{"formula": "rubidium potassium protactinium sulfide Rb₂KPaS₄", "sg": "P2/m, #10", "xc": "r2SCAN+rVV10", "volume per atom [Å³/atom]": 30}
{"formula": "Al₂GeTe", "sg": "I4̄2d, #122", "xc": "r2SCAN+rVV10", "volume per atom [Å³/atom]": 26}
{"formula": "intermetallic ScPd₂Cd", "sg": "Fm3̄m, #225", "xc": "MS2", "volume per atom [Å³/atom]": 17}
{"formula": "K2CoF6", "sg": "Fm-3m", "xc": "r2SCAN meta-GGA", "volume per atom [Å³/atom]": 15}
{"formula": "potassium lithium telluride KLiTe", "sg": "P4/nmm, #129", "xc": "r2SCAN+rVV10", "volume per atom [Å³/atom]": 29, "experiment": "volume = 30.12 Å³/atom (diffraction)"}